Simulation summary

- LiSrCaMg2AlN4 (P21/m): an estimate of Ce³⁺'s light (r2SCAN+U ΔSCF and a learned potential's force constants, scaled to measurement) estimated Ce³⁺ 5d→4f emission energy 1.70 eV
- Fr<sub>2</sub>CaAt<sub>4</sub> (I4/mmm, no. 139): an estimate of Ce³⁺'s light (PBEsol ΔSCF and a learned potential's force constants, scaled to measurement) estimated Ce³⁺ 5d→4f emission energy 3.00 eV
- BaCaW<sub>2</sub>O<sub>8</sub> (C2/m, no. 12): an estimate of Ce³⁺'s light (r2SCAN+U ΔSCF and a learned potential's force constants, scaled to measurement) estimated Ce³⁺ 5d→4f emission energy 3.20 eV
- Ba2Cd(BO3)2 (C2/m): an estimate of Ce³⁺'s light (r2SCAN+U ΔSCF and a learned potential's force constants, scaled to measurement) estimated Ce³⁺ 5d→4f emission energy 3.07 eV